LaCu2Al5 in Immm; DFT-r2SCAN; ε2^inter(3 eV): 20; ε2^inter(5 eV): 6.6
ordered Cd0.75Hg0.25S0.5Se0.5 in R3m, No. 160, +2% biaxial strain in the (10-10) plane; DFT-r2SCAN; cell volume per atom: 27.7 Å3/atom
PdIn2 in I4/mcm, No. 140; r²SCAN+SOC; formation energy from the elements: -0.44 eV/atom
W2Rh3Ir3 in Pm; DFT-r2SCAN; ε2^inter(0.5 eV): 55; ε2^inter(0.75 eV): 47; ε2^inter(1 eV): 36; ε2^inter(1.25 eV): 31; ε2^inter(1.5 eV): 32; ε2^inter(2 eV): 38
CsRbTe in F-43m, No. 216; PET-MAD-S 1.6 (machine-learned potential); lowest zone-center optical phonon frequency (negative if imaginary): 63.72 cm^-1
W2Si in I4/mcm; PBEsol+DMFT at 600 K with a fixed double counting, paramagnetic; paramagnetic DMFT band gap: 0.0 eV; correlation-induced mass enhancement calculated with DMFT: 1.09; DMFT electronic specific heat coefficient per formula unit: 4.3 mJ/(mol K²); DMFT instantaneous local magnetic moment: 1.726 Bohr magnetons; long-lived local magnetic moment (DMFT): 0.08 Bohr magnetons
Sr2NiPd in P63/mmc; MACE-MPA-0 (machine-learned potential); lowest zone-center optical phonon frequency (negative if imaginary): 19.65 cm^-1
CsMo3Te3, film with its surfaces parallel to the (10-10) planes, about 9 Å thick; DFT-PBEsol (remark: doubtful); WF: 2.86 eV
cubic scandium(III) oxide; PBE0; cell volume per atom: 11.8 Å3/atom; vs expt.: volume 11.92 Å³/atom (diffraction)
NbSi4C5 in P3m1, No. 156; DFT-HSE06; electronic density of states near the Fermi level (within about 0.2 eV): 0.244 states/eV per atom
Cu2Au8Ga in C2/m, No. 12; DFT-r2SCAN; cell volume per atom: 16.4 Å3/atom
BaMg4Ge3 in P4/mmm, No. 123; DFT-r2SCAN; ρλ along the worst axis: 192 ×10⁻¹⁶ Ω m²
Y4AlSi4 in C2/m; DFT-r2SCAN; Y 4d PDOS at EF (states/eV/Y atom): 0.67; Al 3p PDOS at EF (states/eV/Al atom): 0.13; Si 3p PDOS at EF (states/eV/Si atom): 0.20
SnPbSi2O8 in Cmmm; TASK; calculated Eg^dir: 2.274 eV
ordered ZnS0.5Se0.25Te0.25 in P-4m2, No. 115; PET-MAD-S 1.6 (machine-learned potential); lowest zone-center optical phonon frequency (negative if imaginary): 56.37 cm^-1; directionally averaged lattice thermal conductivity κL at 300 K: 13.44 W/m·K; κph(300 K) perpendicular to the c axis: 14.74 W/m·K; κL along the c axis at 300 K: 10.83 W/m·K; isotropic average of the lattice thermal conductivity tensor at 300 K in the absence of isotopic disorder: 14.04 W/m·K
RuW3Ni2Cu2Al8 in Fmmm, No. 69; DFT-HSE06; bulk modulus B: 166 GPa
lithium calcium borate in Pbca, No. 61; DFT-r2SCAN; bulk modulus B: 92 GPa
P-3m1 Ta2C(01-11) on I4/mmm Bi2O2Te(103); r²SCAN+rVV10; shortest nearest-neighbor distance across the interface: 2.00 Å; interface dipole barrier: 0.511 eV
Ga4SnSb2Se in I-42m, No. 121; DFT-PBEsol; formation energy from the elements: -0.16 eV/atom
hexagonal iron monostannide, silicon dissolved at low concentration; DFT-r2SCAN (remark: it replaces Sn); E_sol at the solubility limit: 1.26 eV; ΔV: -10.1 Å³ per solute atom
Ba2Ir2In3Sn in Cm, No. 8; DFT-r2SCAN; stiffness matrix element C46: 0.6 GPa
SrMn2As2 in I4/mmm; DFT-r2SCAN; ⟨q_Bader⟩(Sr): 1.49 e; ⟨q_Bader⟩(Mn): 0.74 e; ⟨q_Bader⟩(As): -1.49 e
LiYb2Cl5 in C2/c; DFT-r2SCAN; stiffness matrix element C44: 22.7 GPa; stiffness matrix element C55: 24.0 GPa; stiffness matrix element C66: 14.4 GPa; stiffness matrix element C15: -0.1 GPa; stiffness matrix element C25: -6.8 GPa; stiffness matrix element C35: -1.9 GPa
cubic Y2O3 in Ia-3, interstitial Ag, in the growth that favours it most; r²SCAN with HSE06 band edges; midgap formation energy: 3.51 eV